Computed values

r²SCAN run on pyrite-type MnSe2 finished: ρ_calc = 5.38 g/cc, energy above the convex hull of competing phases = 46 meV atom⁻¹, cohesive energy = 3.39 eV atom⁻¹
GFN1-xTB (tight binding) run on InB3N4 (P-43m) finished: bulk modulus B = 249 GPa
HSE (33% exact exchange) with charged-cell correction run on SnS (dopant: Ag, doping density: 10^19.1/cm³, growth: 300 °C at anion share 1) finished: acceptor binding energy = 0.00141 eV
MS2 run on PbMgSe2 (P6_3mc) finished: electron band mass = 0.74 m₀
PET-MAD-S 1.6+D3(BJ) (machine-learned potential) run on Zn3STe2 (I-4m2) finished: bulk modulus B = 57 GPa
PET-OMat-S (machine-learned potential) run on AgRu3 (I4/mmm) finished: lowest zone-center optical phonon frequency (negative if imaginary) = 108.2 cm^-1
PET-OMAD-S (machine-learned potential) run on rock salt SrO, P = 6 GPa finished: longitudinal wave speed cL in a polycrystal = 6.162 km s⁻¹, vt (polycrystal) = 3.420 km s⁻¹, Debye temperature from elastic wave velocities = 451.5 K [experiment: SrO (Fm-3m) at ambient pressure: transverse speed of sound 3.43 km/s (300 K, Hill average of single-crystal elastic constants); SrO (rock salt, Fm-3m) at ambient pressure: longitudinal speed of sound 5.771 km/s (single crystal, 298 K, Hill average from single-crystal constants, ultrasonic pulse), Debye temperature 437.8 K (298 K, from elastic constants, Hill average of single-crystal elastic constants, ultrasonic pulse)]
r2SCAN, from the Fermi surface run on LiMnTe2 (P4/mmm) finished: average unscreened plasma frequency = 4.06 eV
r²SCAN run on B1 NaF finished: ρ_calc = 2.898 g/cc, mean nearest-neighbor separation = 2.291 angstrom, lattice parameter a = 4.583 angstrom, average distance from the Na site to its 6 nearest neighbors = 2.291 angstrom [experiment: density 2.79 g/cm³ (villiaumite, cubic), a = 4.634 Å (powder, X-ray diffraction)]
r2SCAN+D3(BJ) run on defect chalcopyrite HgGa2Se4 (I-4) finished: electron band mass = 0.14 m₀
PBEsol run on InPb3 (Pm-3m) finished: electron-phonon-coupling-weighted log-average phonon energy = 5.1 meV, λL (clean limit) = 35 nm, intrinsic coherence length ξ0 = 140 nm, superconducting gap variation over the Fermi surface = 31 %, product λ⟨ω²⟩ of EPC constant and mean square phonon frequency = 46 meV²
HSE06 run on Li2O2 (P42/mnm) finished: calculated Eg (direct) = 5.82 eV [experiment: Li2O2 (P63/mmc): optical gap 3.0 eV (powder, 295 K, UV/Vis diffuse reflectance)]
PBE+D3(BJ) run on monoclinic InSe (C2/m), sheet, 3 layers finished: cleavage energy = 0.54 J/m^2
GFN1-xTB (tight binding) run on SnSi6C7 (R3m), at 8 GPa finished: harmonic mean of the directional hole effective masses = 1.243 m₀
r2SCAN+rVV10 run on Cs2CoMnO4 (I-4) finished: ρ_calc = 5.19 g/cc, energy above the convex hull of competing phases = 56 meV atom⁻¹, cohesive energy = 4.40 eV atom⁻¹
r2SCAN+U run on PbFe2O4 (P6_3) finished: atomic volume = 17.1 Å^3/atom
PET-OMAD-S (machine-learned potential) run on rutile SnO2 (P42/mnm), at 1.5 GPa finished: lowest zone-center optical phonon frequency (negative if imaginary) = 44.74 cm^-1
r2SCAN+U run on TiTaO4 (Cmmm) finished: formation energy from the elements = -3.19 eV atom⁻¹
PBEsol run on TiMoC (I-4m2) (remark: without LO-TO splitting) finished: highest Γ-point phonon frequency = 771 cm^-1
r²SCAN run on Rb2NiH4 (I4/mmm) finished: atomic volume = 19.8 Å^3/atom
PBEsol run on Pb2InTaO6 (I4/m) finished: harmonic mean of the directional hole effective masses = 0.941 m₀
r2SCAN+rVV10 run on HgPdCl6 (R-3) finished: formation energy from the elements = -0.65 eV atom⁻¹
r²SCAN run on Th3Cu4Sn2 (P-3m1) finished: shear modulus G = 34 GPa, E = 89 GPa
r²SCAN run on YFe3CoB (P6/mmm) finished: net spin moment = 0.00 Bohr magnetons per atom [experiment: saturation moment per atom 1.02 μB]
PBEsol run on wurtzite ZnS, ε_biax = -2% in the (0001) plane finished: lattice parameter a = 3.703 angstrom, cell parameter along the c axis = 6.286 angstrom, ρ_calc = 4.335 g/cc, mean nearest-neighbor separation = 2.295 angstrom, d_min(S–first shell) = 2.295 angstrom, largest S–ligand distance in the first coordination shell = 2.310 angstrom [experiment: unstrained ZnS (hexagonal, P63mc): a = 3.823, c = 6.261 Å (299 K); unstrained ZnS (wurtzite 2H, P63mc): density 4.09 g/cm³ (X-ray density)]
r²SCAN run on CdBeTe2 (I-42d) finished: net spin moment = 0.00 Bohr magnetons per atom
MACE-MPA-0 (machine-learned potential) run on WMoCGe (P3m1) finished: lowest zone-center optical phonon frequency (negative if imaginary) = 86.29 cm^-1
VASP (PBE+U) run on Sr in Al4Ga26In6N36 finished: Et − Ev = 0.8586 eV, barrier to non-radiative hole capture = 0.0852 eV, common logarithm of the hole capture coefficient Ch = -7.38 cm³/s, electron radiative capture coefficient = 0.0500 10⁻¹³ cm³/s
rSCAN run on diamond cubic Si finished: atomic volume = 20.1 Å^3/atom [experiment: volume 20.02 Å³/atom (298 K, diffraction)]
PBE run on MgGeN2 (R-3m) finished: electron band mass = 0.40 m₀
PBEsol run on HfSiO4 (I41/amd) (remark: without LO-TO splitting) finished: highest Γ-point phonon frequency = 1017 cm^-1 [experiment: highest zone-centre phonon 1018 cm⁻¹ (Raman spectroscopy)]
r²SCAN run on TaWNbRu (F-43m) finished: Debye temperature from elastic wave velocities = 378.7 K